DFT results

| Formula | Space group | System | Functional | Remark | Result | experiment |
|---|---|---|---|---|---|---|
| O6 Sn1 Tl8 | No. 148 | - | r²SCAN+rVV10 | - | E$_f$ -0.9 eV/atom | - |
| Ag1 Bi1 F4 | No. 123 | conduction-band electrons | r²SCAN + SOC | - | thermopower S with 1e+18 carriers/cm³ at 900 K -568 μV/K; thermopower S with 1e+19 carriers/cm³ at 900 K -370 μV/K; thermopower S with 1e+20 carriers/cm³ at 900 K -184 μV/K | - |
| BaAuGa3 | I4mm | - | r²SCAN | - | imaginary part of the dielectric constant due to interband transitions at 3 eV 13; imaginary part of the dielectric constant due to interband transitions at 5 eV 5.6 | - |
| K2NiF4-type Rb$_2$MgF$_4$ | No. 139 | - | HSE06+BSE | - | binding energy E$_{bind}$ of the lowest momentum-direct exciton 1.547 eV; energy of the first bright exciton 7.060 eV; BSE refractive index at 589 nm 1.503 | - |
| Mg5 S4 Se1 | No. 139 | neutral missing Se atom, Se-rich | r²SCAN | - | unrelaxed defect formation energy 4.43 eV; change in total magnetic moment 0.0 Bohr magnetons | - |
| Au1 Ga1 V1 | No. 129 | - | r²SCAN | - | imaginary part of the dielectric constant due to interband transitions at 3 eV 24; imaginary part of the dielectric constant due to interband transitions at 5 eV 9.8 | - |
| F6 Ir1 Ni1 | No. 148 | - | r²SCAN | - | bulk modulus K 46 GPa | - |
| Ir2AuBe3 | P4/mmm | - | r²SCAN | - | reflectance at 450 nm 46 %; reflectance at 550 nm 40 %; reflectance at 633 nm 51 %; reflectance at 650 nm 54 % | - |
| Bi1 In2 O8 Sb1 | No. 65 | at 300 K | r²SCAN | - | phonon thermal conductivity along the a axis 21 W/m·K; κ$_{ph}$ ∥ b 12 W/m·K; lattice thermal conductivity along the c axis 23 W/m·K | - |
| Mo1 Si8 V1 W2 | No. 123 | Sb substituting for Si (next to 5 Si, 4 V and 1 W), 1 in 32 | GGA-PBEsol | - | DOS within ~0.4 eV of E$_F$ 0.219 states/eV per atom | - |
| Ba2BiScO5 | Cmc21 | - | r²SCAN | - | energy offset between the first and second valence bands 0.00 eV | - |
| La2 Mg1 Mo1 O6 | No. 14 | - | r²SCAN+U | - | E$_f$ -3.2 eV/atom | - |
| HfTiFe | Imma | - | r²SCAN | - | reflectance at 450 nm 55 %; reflectance at 550 nm 60 %; reflectance at 633 nm 59 %; reflectance at 650 nm 59 % | - |
| B20 CoSi | P213 | at 300 K | r²SCAN | - | cubic anharmonic force as a percentage of the harmonic force at classical thermal displacements 14; 100 × τ$_{4ph}$⁻¹/τ$_{total}$⁻¹ for heat-carrying modes 4; coherence contribution to lattice thermal conductivity in percent 1 | - |
| Ca2 Ga1 Ni2 | No. 15 | - | r²SCAN | metallic, and in good metals electrons carry most of the heat | Pugh ratio (K/G) 2.14; longitudinal speed of sound 4.79 km s⁻¹; transverse sound velocity 2.57 km s⁻¹; Debye velocity 2.87 km s⁻¹; θ$_D$ 320 K; minimum lattice thermal conductivity κ$_{min}$ 0.77 W/m·K | - |
| La2Pd2Ag | P4/mbm | - | r²SCAN | - | average Bader volume per La atom 22.3 Å³; average Bader volume per Pd atom 24.6 Å³; average Bader volume per Ag atom 27.3 Å³ | - |
| B1 Cu3 S4 | No. 121 | - | r²SCAN | - | cell volume per atom 16 A^3/atom | - |
| Ba4Ti3O10 | Fmm2 | at 300 K | r²SCAN | - | cutoff frequency for 50% of the phonon heat transport in 100 nm grains 71 cm^-1; cutoff frequency for 90% of the phonon heat transport in 100 nm grains 338 cm^-1 | - |
| Be1 Cd1 Ge2 P4 | No. 82 | - | r²SCAN | - | electron Fröhlich coupling constant α 0.13; Fröhlich polaron binding energy for electrons 5.9 meV; Fröhlich polaron mass for electrons 0.284 mₑ; dimensionless Fröhlich parameter α (holes) 0.15; Fröhlich polaron binding energy for holes 6.9 meV; m$_{pol}$* (large hole polaron) 0.352 mₑ | - |
| Ba2 Cu1 Mg2 P3 | No. 194 | - | r²SCAN | - | Ba 5p electron count per atom (filled states) 6.0; Ba 5p-band center vs. VBM (occupied states) -13.51 eV; Cu 3d electron count per atom (filled states) 9.8; Cu 3d-band center vs. VBM (occupied states) -2.74 eV; P 3p electron count per atom (filled states) 4.9; P 3p-band center vs. VBM (occupied states) -2.32 eV | - |
| orthorhombic copper germanate | No. 51 | Ga substituting for Cu, 1 in 6 | HSE06 | not the ground state; doubtful: the moment doesn't fit the electron count, so bands are partly filled on this k-mesh | calculated maximum gap around the Fermi energy 2.634 eV; calculated E$_{gap}$ (HOMO-LUMO) 0.000 eV; total spin magnetic moment of the cell 4.25 Bohr magnetons; maximum local spin moment 0.748 Bohr magnetons | undoped CuGeO3 (Pmma): optical gap 3.5 eV (roughly, at an unstated temperature, from the absorption edge) |
| Bi1 Mg2 Pd8 | No. 12 | - | r²SCAN | - | Mg-site V$_{zz}$ -0.41 ×10²¹ V/m²; electric field gradient asymmetry η at the magnesium nucleus 0.46; magnitude of C$_Q$(Mg) 1.95 MHz; highest-frequency Mg NQR line 0.563 MHz; Bi-site V$_{zz}$ -21.1 ×10²¹ V/m²; electric field gradient asymmetry η at the bismuth nucleus 0.12 | - |
| La2O2Te | I4/mmm | O vacancy | r²SCAN with HSE06 band edges | further charges may be stable | (+2/+1) charge transition level above the VBM 0.94 eV; (+2/+1) charge transition level below the CBM 1.84 eV; (+1/0) charge transition level above the VBM 2.06 eV; (+1/0) charge transition level below the CBM 0.72 eV | - |
| Mg2 Na1 P2 Rb1 | No. 99 | - | r²SCAN | doubtful | hole effective mass (harmonic mean over directions) 0.759 mₑ | - |
| Rb3Mg2SnF9 | P-3m1 | - | r²SCAN | - | calculated SOC-corrected minimum direct gap 4.78 eV | - |
| orthopyroxene magnesium metagermanate | - | - | r²SCAN | - | Ge 4s electron count per atom (filled states) 0.5; Ge 4s-band center vs. VBM (occupied states) -7.16 eV; Ge 4p electron count per atom (filled states) 1.0; Ge 4p-band center vs. VBM (occupied states) -4.02 eV; O 2p electron count per atom (filled states) 5.2; O 2p-band center vs. VBM (occupied states) -2.31 eV | - |
| P4 Ru1 Si4 | No. 1 | missing Si atom, site 1a at 0.84 0.97 0.69 | HSE06 | further charges may be stable | (−2/−3) charge transition level above the VBM 2.00 eV; (−2/−3) charge transition level below the CBM 0.24 eV | - |
| Cl6 Mn1 V1 | No. 1 | - | r²SCAN+U+rVV10 | - | average Bader volume per Mn atom 9.6 Å³; average Bader volume per V atom 9.2 Å³; average Bader volume per Cl atom 27.9 Å³ | - |
| He1 Lu12 N6 | No. 187 | - | r²SCAN | - | cell volume per atom 18 A^3/atom | - |
| BaMg(CO3)2 | R-3c | Cl on O's site | HSE06 | further charges may be stable | (+1/−1) charge transition level above the VBM 3.52 eV; (+1/−1) charge transition level below the CBM 2.75 eV | - |
| I4/mmm MoSi2(001) on P21/m ZrSe3(001) | - | - | r²SCAN+rVV10 | this method failed a lab check: work of separation | separation work 0.81 J m-2 | - |
| VTc(110)/In$_2$O$_3$(110) | - | - | r²SCAN+rVV10 | - | shortest nearest-neighbor distance across the interface 1.87 Å; interface dipole 0.966 eV | - |